DFT results

We ran HSE06 on C4H5CdN2O4P (space group P21/c) and found that its computed single-layer band gap is 4.39 eV.
We ran r²SCAN on V7Ni (space group I4/mmm) and found that its electric field gradient (EFG) V$_{zz}$ at nickel nuclei is -0.14 ×10²¹ V/m², its η of the EFG at Ni is 0.59, its magnitude of C$_Q$(Ni) is 0.534 MHz and its highest NQR transition frequency for Ni is 0.282 MHz.
When monoclinic Pd$_8$Pt$_2$Cu (space group C2/m, #12) is calculated with r2SCAN + SOC, the spin magnetisation is 0.18 T.
When Sb2O(SO4)(TeO3) (space group P-1) is calculated with r²SCAN, the occupation n_5p per Te atom is 1.8, the occupied Te 5p band centre relative to the VBM is -4.70 eV, the occupation n_3p per S atom is 1.2, the occupied S 3p band centre relative to the VBM is -6.26 eV, the occupation n_2p per O atom is 4.9 and the occupied O 2p band centre relative to the VBM is -3.20 eV.
When Ti2O3 (space group Ia-3) is calculated with vdW-DF-C09, the atomic volume is 10.5 Å^3/atom. In experiments on Ti2O3 (R-3c), the volume is 10.44 Å³/atom (diffraction).
When tetragonal YRh$_2$B$_2$C (space group I4/mmm, #139) (at a pressure of 10 GPa) is calculated with PBEsol, the atomic volume is 11.5 Å^3/atom.
We ran r²SCAN on orthorhombic SrIr$_2$Al$_{10}$ (space group Cmcm, #63) and found that its ε$_2$ at 0.5 eV excluding the intraband (Drude) term is 42, its ε$_2$ at 0.75 eV excluding the intraband (Drude) term is 35, its ε$_2$ at 1 eV excluding the intraband (Drude) term is 35, its ε$_2$ at 1.25 eV excluding the intraband (Drude) term is 33, its ε$_2$ at 1.5 eV excluding the intraband (Drude) term is 33 and its ε$_2$ at 2 eV excluding the intraband (Drude) term is 36.
When rhombohedral Y$_3$ScO$_6$ (space group R$\bar{3}$, #148) is calculated with r²SCAN, the fixed-lattice dE_VBM/dT at 300 K is 0.34 meV/K, the zero-point renormalization of the valence band maximum at fixed lattice parameters is 305 meV and the fixed-lattice ΔE$_{VBM}$(300 K) is 357 meV.
We ran r²SCAN on Sc2VInC (space group P4/mmm) and found that its atomic volume is 17.1 Å^3/atom.
When triclinic Rb$_{16}$Th$_8$Se$_{25}$ (space group P1, #1) is calculated with HSE06, the computed smallest direct gap is 3.33 eV and the computed fundamental gap including spin–orbit effects is 3.19 eV.
When Rb2IrBr2Cl4 (space group I4/mmm) is calculated with r2SCAN+rVV10, the unscreened intraband plasma energy is 1.33 eV, the smallest principal Drude plasma energy ħω_p is 1.26 eV, the energy of the lowest plasmon mode is 0.72 eV, the transparency bandwidth above the plasmon resonance is 0.38 eV, the percentage of solar radiation absorbed by an opaque slab is 88 % and the visible light transmission (VLT) through a 10 nm film is 94 %.
We ran r²SCAN on trigonal Mg$_2$Ag$_{12}$Ga$_7$ (space group P$\bar{3}$, #147) and found that its Bader volume averaged over Mg sites is 6.6 Å3, its Bader volume averaged over Ag sites is 18.7 Å3 and its Bader volume averaged over Ga sites is 17.5 Å3.